Na3H5Se4O16 [#2] by HSE -> calculated least direct gap 5.89 eV, calculated band gap with spin-orbit coupling 5.89 eV
BaAg2Ge2 [#139] by r²SCAN -> volume 23.0 Å³ per atom [observed: volume 22.42 Å³/atom (diffraction)]
RuB2/Si (110) metal-semiconductor junction by r²SCAN -> interface energy 0.91 J/m²
Zr2SnN [#194] by r²SCAN -> nearest neighbours (Zr–N) 2.28 Å, nearest neighbours (Zr–Sn) 3.07 Å
C4H8N2O2Se [P-1], at 1.5 GPa by HSE06+D3 -> longest distance from C to its first shell of neighbours 1.394 Å, change in volume -8.865 %
Sr2Ni2As2N [#12] by HSE -> density of states within about 0.2 eV of the Fermi level 0.414 states/eV per atom
strontium titanate [#74], Sr_i, under the most favorable growth conditions for the defect by r²SCAN with HSE06 band edges (remark: By its imaginary polar vibration the perfect crystal would distort at 0 K, and these numbers are for the undistorted form) -> formation energy with Fermi level at valence band top (charge +2) 0.07 eV, formation energy with Fermi level at valence band top (charge +1) 3.45 eV, formation energy with Fermi level at valence band top (charge 0) 6.83 eV
ScHfN2 [P4/nmm], (001) surface by the study of adsorption in HSE06+D4 (starting from r²SCAN's structures) -> adsorption energy of H by HSE06+D4 -0.45 eV
Ba3Er2O5Cl2 [#139] by r²SCAN -> hole mass (in the ab plane) 1.0 m_e
ZrTaFe2 [#123] by r²SCAN -> states at Fermi level with spin-orbit coupling 0.68 per eV per atom, cohesive energy with spin-orbit coupling 5.62 eV/atom
ZrNiAl2 [#166] by r²SCAN -> electrons per atom (filled shells, Zr 4d) 3.1, band centre from the Fermi level (filled shells, Zr 4d) -1.75 eV, electrons per atom (filled shells, Ni 3d) 8.9, band centre from the Fermi level (filled shells, Ni 3d) -2.08 eV, electrons per atom (filled shells, Al 3p) 2.4, band centre from the Fermi level (filled shells, Al 3p) -3.38 eV
monoclinic gallium oxide, C_O–In_Ga complex by r²SCAN -> transition level above valence band (0/-1) 2.66 eV, transition level above valence band (-1/-2) 3.05 eV
HfO2 [Pbca], at 600 K by r²SCAN -> cubic forces at classical thermal displacements percent of harmonic 17, four phonon percent of heat carrying phonons scattering 6, tunnelling percent of conductivity 14
Sr3Co2CmO8 [#8] by r²SCAN+U (remark: Two compounds that might be among its lowest competing phases, Co3Cm4O10 (structure by analogy, space group P2_1/c, with 68 atoms in its primitive cell) and SrCo2Cm2O7 (structure by analogy, space group P4_2/mnm, with 48 atoms in its primitive cell), went uncalculated, so the energy above the hull may be too low) -> energy above hull 19 meV/atom
orthorhombic silicon diselenide, 600 K by r²SCAN+rVV10 -> lattice thermal conductivity (c) 6.5 W/(m K)
Zr4InC2S [#187] by r²SCAN -> calculated band gap 0.00 eV